DFT results

DFT (PBEsol) gives Ga2Te5 (space group I4/m) (remark: doubtful) an ε(0) of 25.

r2SCAN+rVV10 predicts that ordered Ga<sub>0.5</sub>Al<sub>0.5</sub>As (space group P3m1, No. 156) has an ε(0) of 12.

DFT (PBEsol) predicts that AgCl<sub>2</sub>Cs (space group Cmcm, No. 63) has an ε(0) of 10.

DFT (PBEsol) gives Sr<sub>2</sub>GaTaO<sub>6</sub> (strontium gallium tantalate) (space group I4/m, No. 87) ([001] axis strained uniaxially by -3%) an ε(0) of 30. Measurements on unstrained Sr2GaTaO6 (phase not stated) find a static permittivity of 27 (ceramic, microwave frequency).

r2SCAN+D4 gives wurtzite AlN (space group P63mc) (at 9 GPa) an ε(0) of 8. When AlN (P63mc) at ambient pressure is measured, the static permittivity is 8.8 (at 10 GHz).

r2SCAN+rVV10 predicts that AlNaS<sub>2</sub> (space group I4/mcm, No. 140) has an ε(0) of 10.

DFT (PBEsol) gives As<sub>5</sub>Cs<sub>3</sub>O<sub>9</sub> (space group P31m, No. 157) an ε(0) of 8.

DFT (PBEsol) predicts that VFeBi (space group F-43m) (remark: doubtful) has an ε(0) of 65.

r2SCAN+rVV10 predicts that Rb2PtS2 (space group Immm) has an ε(0) of 8.

r2SCAN meta-GGA gives NaO<sub>6</sub>Te<sub>2</sub> (space group C2/m, No. 12) an ε(0) of 19.

HSE06 hybrid DFT predicts that hexagonal lithium zinc antimonide (space group P6<sub>3</sub>mc, No. 186) has an ε(0) of 27.

r2SCAN meta-GGA gives AlCuP<sub>4</sub> (space group P4<sub>3</sub>, No. 78) an ε(0) of 11.

DFT (PBE) predicts that chalcopyrite BeSiN2 (space group I-42d) has an ε(0) of 9.

r2SCAN meta-GGA predicts that MgSc2GeO6 (space group P21/c) has an ε(0) of 20.

r2SCAN+rVV10 predicts that Hg<sub>2</sub>SiTe<sub>4</sub> (space group I-4, No. 82) has an ε(0) of 17.

HSE06+D3 gives ThBe2C2 (space group P-3m1) an ε(0) of 36.

r2SCAN meta-GGA predicts that Be<sub>2</sub>Li<sub>2</sub>O<sub>3</sub> (space group C2/m, No. 12) has an ε(0) of 9.

DFT (PBE) predicts that Mg<sub>5</sub>O<sub>6</sub>Zn (space group P2/m, No. 10) (shear strain of +0.75% between the [001] and [100] directions) has an ε(0) of 13.

DFT-LDA predicts that CaFCl (space group F-43m) (remark: doubtful) has an ε(0) of 14.

DFT (PBEsol) gives defect chalcopyrite HgAl2Se4 (space group I-4) (+1.5% biaxial strain in the (110) plane) an ε(0) of 12.

PBE+D3(BJ) gives SnCl<sub>4</sub> (tin tetrachloride) (space group C2/c, No. 15) an ε(0) of 8.

r2SCAN meta-GGA gives Ta2O5 (space group I-4) an ε(0) of 34. Measurements on Ta2O5 (phase not stated) find a static permittivity of 25 (bulk material).

r2SCAN meta-GGA predicts that SmVO4 (space group Ia-3d) has an ε(0) of 13. In experiments on SmVO4 (I41/amd), the static permittivity is 11.7 (polycrystal, 96% dense, microwave dielectric measurement).

r2SCAN+rVV10 gives C<sub>4</sub>Cl<sub>2</sub>Hg<sub>2</sub>N<sub>4</sub>Zn<sub>3</sub> (space group Cm, No. 8) an ε(0) of 5.

r2SCAN meta-GGA gives ZrO<sub>2</sub> (zirconia) (space group P-42<sub>1</sub>m, No. 113) an ε(0) of 25. Experiment gives ZrO2 (phase not stated) a static permittivity of 25 (approximate value).

r2SCAN+rVV10 gives O<sub>9</sub>Po<sub>3</sub>W (space group P6<sub>3</sub>, No. 173) an ε(0) of 103.

r2SCAN meta-GGA predicts that Be<sub>7</sub>GeN<sub>6</sub> (space group R-3m, No. 166) has an ε(0) of 16.

DFT (PBEsol) predicts that AlBN<sub>2</sub> (space group R3m, No. 160) (P = 10 GPa) has an ε(0) of 9.

DFT (PBEsol) gives InN<sub>4</sub>ScY<sub>2</sub> (space group Cm, No. 8) (+2% (001) biaxial strain) an ε(0) of 67.

DFT (PBEsol) predicts that HfZrO4 (space group Pmmm) has an ε(0) of 30. Measurements on Hf0.5Zr0.5O2 (ferroelectric orthorhombic, Pca21) find a static permittivity of 40 (film, 10 nm, C-V measurement).

r2SCAN meta-GGA predicts that AuS<sub>2</sub>Sc (space group R-3m, No. 166) has an ε(0) of 12.

r2SCAN meta-GGA predicts that AlCOSc (space group R-3m, No. 166) has an ε(0) of 22.